Computed values

Within DFT (r2SCAN), Mg6Ni5 in Immm is found to have a volume-specific absorption cross-section σ_abs/V of a small sphere in H₂O (400–700 nm) of 20 μm²/μm³ and a volume-specific absorption cross-section σ_abs/V of a small sphere in H₂O (700–1350 nm) of 4.7 μm²/μm³.

AuFeSr2O6 in C2/m was studied in DFT (r2SCAN), where its paramagnetic Curie–Weiss temperature equals -423 K.

Si vacancy in Cd2SnSiAs4 in I-4 (in the growth that favours it most) was studied in r2SCAN+rVV10 with HSE06 band edges, where its defect formation energy at the valence band maximum (q = +2) equals 1.26 eV, its defect formation energy at the valence band maximum (q = +1) equals 1.44 eV, its defect formation energy at the valence band maximum (q = 0) equals 1.34 eV, its defect formation energy at the valence band maximum (q = -1) equals 2.47 eV, its defect formation energy at the valence band maximum (q = -2) equals 3.53 eV and its defect formation energy at the valence band maximum (q = -3) equals 4.81 eV.

Within DFT (r2SCAN), Cs2LiAl3F12 in R-3m is found to have a distance to the convex hull of 0.0 meV atom⁻¹, an E_coh of 5.03 eV atom⁻¹ and a density ρ of 3.93 g/cm^3.

Within DFT (r2SCAN), Ga7MgBa2 in P-4m2 is found to have a NN Ga–Ga separation of 2.62 angstrom, a distance between the nearest magnesium and gallium atoms of 2.74 angstrom and a distance between the nearest barium and gallium atoms of 3.46 angstrom.

δ-yttrium sulfide (at 600 K) was studied in DFT (r2SCAN), where its cubic anharmonicity of the forces at classical thermal amplitudes as a percentage of the harmonic term equals 24, its Γ_4ph as a percentage of Γ_total for heat-carrying phonons equals 8 and its tunnelling contribution as a percentage of thermal conductivity equals 23.

BiPb2TlLi8O12 in C2 was studied in DFT (r2SCAN), where its B_0 equals 80 GPa.

Ti2AlGe3 in Amm2 was studied in DFT (r2SCAN), where its number of electrons in occupied 3d states per Ti atom equals 3.1, its Ti 3d-band center vs. E_F (occupied states) equals -1.87 eV, its number of electrons in occupied 3p states per Al atom equals 2.1, its Al 3p-band center vs. E_F (occupied states) equals -4.53 eV, its number of electrons in occupied 4s states per Ge atom equals 1.4 and its Ge 4s-band center vs. E_F (occupied states) equals -8.85 eV.

Conduction electrons in CsNa2Be6B5O15 in C2 was studied in r2SCAN + SOC, where its peak τ-scaled power factor σS²/τ at 300 K equals 3.2 ×10¹⁰ W/(m K² s), its peak τ-scaled power factor σS²/τ at 600 K equals 8.4 ×10¹⁰ W/(m K² s) and its peak τ-scaled power factor σS²/τ at 900 K equals 14 ×10¹⁰ W/(m K² s).

La4As2O4S5 in P1 was studied in hybrid DFT (HSE06), where its calculated minimum vertical gap between the valence and conduction bands equals 2.75 eV and its calculated SOC-corrected band gap equals 2.62 eV.

Pd3Bi2Se2 in C2/m was studied in r2SCAN+rVV10, where its net magnetic moment μ equals 0.00 μB/atom.

Within HSE06 + SOC, holes in Sr3PN in Pm-3m is found to have a peak τ-scaled power factor σS²/τ at 300 K of 7.5 ×10¹⁰ W/(m K² s), a peak τ-scaled power factor σS²/τ at 600 K of 22 ×10¹⁰ W/(m K² s) and a peak τ-scaled power factor σS²/τ at 900 K of 43 ×10¹⁰ W/(m K² s).

Within DFT (r2SCAN), Be2EuP2 in P-3m1 is found to have a distance between the nearest beryllium and phosphorus atoms of 2.24 angstrom and a distance between the nearest europium and phosphorus atoms of 2.93 angstrom.

Al13Os4 in C2/m was studied in DFT (r2SCAN), where its reflectance (λ = 450 nm) equals 39 %, its reflectance (λ = 550 nm) equals 38 %, its reflectance (λ = 633 nm) equals 35 % and its reflectance (λ = 650 nm) equals 35 %.

Zn2CuPt2CoTi2 in P-4m2 was studied in DFT (r2SCAN), where its Co quadrupolar coupling constant C_Q (absolute value) equals 0.807 MHz, its highest Co NQR frequency equals 0.173 MHz, its V_zz(Zn) equals -0.51 ×10²¹ V/m², its quadrupole asymmetry parameter for zinc equals 0.83, its Zn quadrupolar coupling constant C_Q (absolute value) equals 1.51 MHz and its highest Zn NQR frequency equals 0.410 MHz.

Experimentally, unstrained NbN (P63/mmc) has a volume of 10.55 Å³/atom (diffraction). δ′-niobium nitride in P63/mmc (+0.75% uniaxial strain along [1-100]) was studied in DFT-LDA, where its mean atomic volume equals 10.5 A^3/atom.